{"formula": "cubic aluminum silicide Al3Si", "sg": "Pm-3m, No. 221", "case": "spin-orbit: if heavy", "xc": "linear response in r2SCAN", "r2SCAN electron-phonon coupling constant λ including any spin-orbit correction": 0.73}
{"formula": "monoclinic calcium platinum rhodium oxide Ca2PtRhO6", "sg": "C2/m, No. 12", "case": "(101)-oriented surface, 2 O termination above O, from the bulk band edges", "xc": "HSE", "conduction band minimum below the vacuum level [eV]": 5.1}
{"formula": "AgAlSe2O8", "sg": "C2/m", "xc": "GGA-PBEsol", "average volume per atom [Å³ per atom]": 13}
{"formula": "monoclinic W-Mo compound WMo5", "sg": "C2/m, No. 12", "xc": "r²SCAN", "shear modulus G [GPa]": 133, "tensile modulus [GPa]": 345, "lateral contraction ratio ν": 0.30, "density ρ [g/cm³]": 11.7, "incompressibility K [GPa]": 281, "universal anisotropy index (5G_V/GR + KV/KR − 6)": 0.20}
{"formula": "Li4Y3ScTe8", "sg": "R-3m", "xc": "r2SCAN+rVV10", "Vzz(Y) [×10²¹ V/m²]": -0.56, "quadrupole asymmetry parameter for yttrium": 0.70, "Vzz(Sc) [×10²¹ V/m²]": -0.43, "quadrupole asymmetry parameter for scandium": 0.00, "Sc quadrupolar coupling constant CQ (absolute value) [MHz]": 2.30, "highest pure quadrupole resonance frequency of scandium [MHz]": 0.494}
{"formula": "monoclinic thallium titanium sulfide Tl4TiS4", "sg": "P21/c, No. 14", "xc": "r2SCAN+rVV10", "average volume per atom [Å³ per atom]": 28}
{"formula": "ilmenite-type magnesium metasilicate", "xc": "r²SCAN", "wavenumber shift per unit pressure of the highest-lying mode [cm-1/GPa]": 4.3, "Gruneisen parameter of the highest phonon mode": 1.13, "lowest mode Grüneisen parameter γi, excluding modes below 50 cm-1": 0.75, "bulk modulus (K) [GPa]": 210, "measured": "bulk modulus 212 GPa (ilmenite, Brillouin scattering)"}
{"formula": "K3LiP2O7", "sg": "C2221", "case": "(001) surface, ending in half a plane of K over O", "xc": "r²SCAN", "surface energy [J m⁻²]": 0.4}